Computed values

| compound | symmetry | method | result | observed |
|---|---|---|---|---|
| VCr3Ir12 | P4/mmm | r²SCAN | m(V) 0.26 μB | - |
| Sc6MgSn | P4/mmm | r²SCAN | m(Sn) -0.08 μB | - |
| Na2InNpSe4 | P2/m | r2SCAN+rVV10 | m(Np) 3.65 μB | - |
| LaFe5 | P6/mmm | r²SCAN | m(La) -0.38 μB | - |
| C6H6N4NiS2 | P2_12_12_1 | r2SCAN+rVV10 | m(Ni) 1.58 μB | - |
| TlHg2MoF6 | Immm | r2SCAN+U | m(Mo) 0.54 μB | - |
| MnScCl6 | C2 | r2SCAN+U+rVV10 | m(Mn) 3.77 μB | - |
| Ti3FeRh4 | C2/m | r²SCAN | m(Fe) 3.09 μB | - |
| Hf6FeZn5 | Immm | r²SCAN | m(Fe) 1.77 μB | - |
| MnRuSb6 | C2/m | r2SCAN+rVV10 | m(Mn) 3.40 μB; m(Ru) -0.10 μB | - |
| Ra2YbMoO6 | R-3m | r2SCAN+U | m(Yb) 0.74 μB; m(Mo) -0.47 μB | - |
| Ba2MgAgZn2 | Ibam | r²SCAN | m(Ba) 0.04 μB | - |
| cubic Laves phase HfZn2 | - | r²SCAN | m(Hf) 0.61 μB | - |
| Sc4Co3Pd | P4/mmm | r²SCAN | m(Sc) -0.29 μB; m(Pd) 0.10 μB | - |
| Mn2VGa | P4/mmm | r²SCAN | m(Mn) 3.30 μB; m(V) -2.12 μB; m(Ga) -0.07 μB | Mn2VGa (Fm-3m): ordered moment = 1.28 μB (for Mn, with roughly 8% anti-site disorder, at 6 K, by neutron diffraction), ordered moment = 0.71 μB (for V, 295 K, neutron diffraction at room temperature) |
| Ta4Fe3 | P6/mmm | r²SCAN | m(Fe) 2.09 μB | - |